First-principles data

Within r2SCAN, ErIrGe in Pnma is found to have a V/N of 18 A^3/atom.

Within r²SCAN+rVV10, Cs$_2$PO$_4$ in No. 11 is found to have an electron density-of-states effective mass of 4.8 mₑ, an effective DOS N$_c$ (T = 300 K) of 2.6e+20 cm^-3, a spacing of the two lowest conduction bands in the spin channel of the CBM of 0.08 eV, a hole effective mass of 6.0 mₑ, a hole density-of-states effective mass of 2.9 mₑ and a valence band effective density of states N$_v$ at 300 K of 1.3e+20 cm^-3.

Experimentally, unstrained Bi2O3 (β, P-421c) has a band gap of 2.58 eV (indirect). β-bismuth oxide (+1% biaxial strain in the (001) plane, other dimensions held) was studied in HSE06, where its calculated VBM–CBM gap equals 2.7 eV.

B2 nickel monoaluminide in No. 221 (+2% uniaxial strain along [110]) was studied in optB88-vdW, where its lowest zone-center optical phonon frequency (negative if imaginary) equals 262.9 cm^-1.

the Cr-Rh-Ir compound CrRh$_2$Ir$_4$ in No. 12 was studied in r2SCAN, where its net magnetization equals 0.0 μB per atom.

Within PBEsol, the (101) face of Ba-Sr-Zn compound Ba$_2$Sr$_2$Zn in No. 139 (12.1 Å film) is found to have a work function φ of 2.4 eV.

Cs₂Pd₂USe₄ in C2/m was studied in r²SCAN+rVV10, where its net magnetization equals 0.2 μB per atom.

Within r2SCAN, the Ti-Ni-Pd compound TiNi$_6$Pd in No. 123 is found to have a V/N of 12 A^3/atom.

the Y-Rh-Au compound Y$_2$RhAu in No. 123 was studied in r2SCAN, where its spectral width of the hyperbolic regime equals 0.00 eV and its average interband contribution to Im(ε) in the 800–2500 nm range equals 14.

Within r²SCAN+U, CaMnF5 in C2/c is found to have a minimum manganese–fluorine bond distance d$_{min}$ of 1.82 angstrom and a minimum calcium–fluorine bond distance d$_{min}$ of 2.23 angstrom.

the calcium tantalum niobium nitride Ca$_4$TaNbN$_6$ in No. 5 was studied in optB88-vdW, where its V/N equals 15 A^3/atom.

Within r²SCAN+rVV10, C4H6CdO6 in P-1 is found to have a minimum hydrogen–oxygen bond distance d$_{min}$ of 0.98 angstrom, a minimum hydrogen–carbon bond distance d$_{min}$ of 1.08 angstrom, a minimum carbon–oxygen bond distance d$_{min}$ of 1.25 angstrom and a minimum cadmium–oxygen bond distance d$_{min}$ of 2.28 angstrom.

Within r²SCAN+rVV10, Si$_3$BP$_5$ in No. 16 is found to have a density ρ of 2.74 g cm⁻³, a decomposition energy (negative if stable) of 82 meV atom⁻¹, a crystal binding energy relative to isolated atoms of 4.44 eV/atom and a Fermi-level density of states of 0.03 per eV per atom.

Within r²SCAN+U, the ytterbium copper molybdenum oxide YbCu$_2$Mo$_3$O$_{12}$ in No. 11 is found to have a calculated fundamental gap including spin–orbit effects of 0.00 eV.

MgBa$_2$SeO$_6$ in No. 225 was studied in r²SCAN with spin–orbit coupling, where its equilibrium electron-hole pair density of the undoped crystal at 900 K equals 1.5e+16 cm^-3.

Within r2SCAN, Ca8IrBi2 in C2/m is found to have a net spin magnetisation including spin-orbit coupling of 1.39 μB per formula unit.

Ti(0001) bonded to anti-rutile-structured Ti$_2$N(111) was studied in r²SCAN+rVV10, where its ideal work of separation equals 3.91 J/m², its work of adhesion (capped at twice the metal surface energy) equals 3.91 J/m², its equilibrium contact angle equals 51.3 deg and its separation between the metal and substrate slabs equals 1.24 angstrom.

Li6SbAs in P4/mmm (1 + 1 superlattice) was studied in LDA, where its calculated VBM–CBM gap equals 0.8 eV.

the Hf-Pt-Cu-Zn compound Hf$_3$PtCu$_2$Zn$_3$ in No. 157 was studied in optB88-vdW, where its average DOS within approximately ±0.4 eV of the Fermi level equals 0.727 states/eV per atom.

the cesium samarium copper selenide CsSm$_2$CuSe$_4$ in No. 63 was studied in r²SCAN+rVV10 (remark: 4f levels left out), where its formation energy relative to the convex hull equals 0.0 meV atom⁻¹ and its density ρ equals 6.06 g cm⁻³.

the potassium copper sulfide KCu$_3$S$_2$ in No. 12 was studied in r2SCAN, where its m$_e$* equals 0.32 mₑ.

Within PBEsol, Heusler SnMnCo$_2$ is found to have an EPC constant λ for minority-spin electrons of 0.016 and a transport EPC parameter in the minority spin channel of 0.016.

Within r2SCAN, the Ca-Mg-Pt-Al compound CaMgPt$_2$Al$_2$ in No. 164 is found to have a R at λ = 450 nm of 34 %, a R at λ = 550 nm of 67 %, a R at λ = 633 nm of 61 % and a R at λ = 650 nm of 61 %.

Within r²SCAN+U, the barium holmium iron oxide BaHoFe$_4$O$_7$ in No. 1 (remark: 4f levels left out) is found to have a calculated VBM–CBM gap of 1.3 eV.

the bismuth vanadium oxide BiV$_5$O$_{10}$ in No. 1 was studied in r²SCAN+U, where its net spin magnetisation including spin-orbit coupling equals 6.99 μB per formula unit.

When SnGa2GeS6 (Fdd2) is measured, a = 7.229, b = 45.366, c = 11.607 Å (298 K, diffraction, on the paper's own axes). Within vdW-DF3-opt2, SnGa$_2$GeS$_6$ in No. 43 is found to have a lattice parameter along the a axis of 7.212 angstrom, a lattice constant b of 45.097 angstrom and a cell length c of 11.615 angstrom.

K2PuAl2Sb4 in C2/m was studied in r²SCAN+rVV10, where its absolute local spin moment on Pu including SOC equals 4.62 μ_B.

the KZnF$_3$(110)/InN(11-20) heterojunction was studied in r²SCAN+rVV10 with HSE06 band edges, where its valence band lineup (KZnF$_3$ measured from InN) equals -2.38 eV and its conduction band lineup (KZnF$_3$ measured from InN) equals 3.31 eV.

the V-W-Mo compound VWMo$_4$ in No. 65 was studied in r2SCAN, where its density of states at the Fermi level equals 0.46 per eV per atom.

Within HSE06 with spin–orbit coupling, Sr$_3$Ge$_2$N$_2$ in No. 11 is found to have an undoped electrical conductivity over relaxation time along the best-conducting direction at 300 K of 360 ×10¹⁸ per Ω m s, an undoped electrical conductivity over relaxation time along the best-conducting direction at 600 K of 360 ×10¹⁸ per Ω m s, an undoped electrical conductivity over relaxation time along the best-conducting direction at 900 K of 360 ×10¹⁸ per Ω m s, a σ$_2$/τ (undoped, 300 K) of 8.9 ×10¹⁸ per Ω m s, a σ$_2$/τ (undoped, 600 K) of 8.9 ×10¹⁸ per Ω m s and a σ$_2$/τ (undoped, 900 K) of 8.8 ×10¹⁸ per Ω m s.

Ag6SbBr12 in R-3 was studied in r²SCAN+rVV10, where its ħω_p equals 1.16 eV, its rms electron group velocity at E$_F$ equals 1.99 ×10⁵ m/s, its figure of merit ρ$_{0λ}$ equals 75.8 ×10⁻¹⁶ Ω m², its minimum plasma energy ħω_p equals 0.56 eV, its maximum plasma energy ħω_p equals 1.36 eV and its electrical resistivity times electron mean free path (ρ·λ) for transport along the best axis equals 55.3 ×10⁻¹⁶ Ω m².

Within PET-MAD-S 1.6 (machine-learned potential), the Ni-Au-Cd compound Ni$_2$AuCd in No. 123 (+0.5% uniaxial strain along [100]) is found to have a lowest zone-center optical phonon frequency (negative if imaginary) of 90.12 cm^-1.